Simulation summary

Calculations on zircon-type CeSiO₄ with r2SCAN+rVV10 yield a bulk modulus B of 174 GPa. When it is measured, the bulk modulus is 171 GPa (zircon, powder, 300 K, high-pressure synchrotron XRD). With r2SCAN0, we obtain for KZn₄(BO₃)₃ (P2/c) a calculated band gap of 5.8 eV.